{"formula": "AlBa2O3Br", "sg": "P4/nmm, #129", "xc": "DFT (r2SCAN)", "E_form [eV per atom]": -3.0}
{"formula": "La6Pd13Zn4", "sg": "Im-3m", "xc": "DFT (r2SCAN)", "vibrational free energy at 50 K [meV per atom]": 19, "vibrational free energy at 100 K [meV per atom]": 13, "vibrational free energy at 200 K [meV per atom]": -14, "vibrational free energy at 298 K [meV per atom]": -53, "vibrational free energy at 600 K [meV per atom]": -218, "vibrational free energy at 1000 K [meV per atom]": -495}
{"formula": "Ti6WIn", "sg": "R-3m", "xc": "DFT (r2SCAN)", "principal component of the electric field gradient at the tungsten site [×10²¹ V/m²]": 15.0, "W quadrupolar asymmetry parameter η_Q": 0.00, "principal component of the electric field gradient at the indium site [×10²¹ V/m²]": 0.50, "In quadrupolar asymmetry parameter η_Q": 0.00, "abs(C_Q) for In [MHz]": 9.43, "highest pure quadrupole resonance frequency of indium [MHz]": 1.57}
{"formula": "AlScZn3O6", "sg": "R3m, #160", "xc": "DFT (r2SCAN)", "elastic tensor component C11 [GPa]": 262, "elastic tensor component C12 [GPa]": 136, "elastic tensor component C13 [GPa]": 120, "elastic tensor component C33 [GPa]": 298, "elastic tensor component C44 [GPa]": 48.5, "elastic tensor component C14 [GPa]": -3.6}
{"formula": "Sr6IrC2N7", "sg": "P2_12_12, #18", "xc": "DFT (r2SCAN)", "absolute local spin moment on Ir including SOC [μ_B]": 0.65}
{"formula": "C5H7Br2ClN2O", "sg": "P2_1/c, #14", "xc": "r2SCAN+rVV10", "average volume of carbon atoms by Bader partitioning [Å³]": 9.4, "average volume of hydrogen atoms by Bader partitioning [Å³]": 3.4, "average volume of oxygen atoms by Bader partitioning [Å³]": 19.5, "average volume of nitrogen atoms by Bader partitioning [Å³]": 16.0, "average volume of bromine atoms by Bader partitioning [Å³]": 34.3, "average volume of chlorine atoms by Bader partitioning [Å³]": 34.0}
{"formula": "C13H12HgN8", "sg": "P-1", "xc": "r2SCAN+rVV10", "E_form [eV per atom]": 0.1}
{"formula": "Zr3Hf2YN6", "sg": "P-1, #2", "case": "neutral Zr_Hf defect, 36-atom cell", "xc": "DFT (PBEsol)", "DOS near E_F (about ±0.4 eV) [states/eV per atom]": 0.298}
{"formula": "ScY3S6", "sg": "P2_1/m, #11", "xc": "r2SCAN + spin-orbit coupling", "undoped Seebeck coefficient at 900 K in the density-of-states scattering model [uV/K]": -46}
{"formula": "3R β-copper(I) thiocyanate", "sg": "R3m, #160", "experiment": "CuSCN (rhombohedral beta-CuSCN, R3m): smallest direct gap = 3.84 eV (film, UV-vis absorption)", "xc": "r2SCAN+rVV10", "theoretical direct band gap [eV]": 2.80}
{"formula": "Mn2Ca2O5", "sg": "Pbam, #55", "xc": "hybrid DFT (HSE06)", "theoretical bandgap energy [eV]": 3.5}
{"formula": "RuBaI6", "sg": "P-1, #2", "xc": "DFT (r2SCAN)", "E_form [eV per atom]": -0.8}